CaO6V2 (space group C2/m, monoclinic) / r2SCAN meta-GGA / ω_max(Γ) without LO-TO splitting: 1001 cm-1 / wavenumber of the most intense Raman band in the 120–400 cm⁻¹ region: 162 cm-1 / absolute Raman efficiency of the dominant line in the 120–400 cm⁻¹ window: 535.2 10⁻⁹ per cm and steradian / area of the dominant Raman band in the 120–400 cm⁻¹ window normalised to the whole-spectrum area: 23 % / total Raman scattering efficiency in the 120–400 cm⁻¹ range (excluding LO modes): 1259.4 10⁻⁹ per cm and steradian [experiment: highest zone-centre phonon 958 cm⁻¹ (powder, Raman spectroscopy)]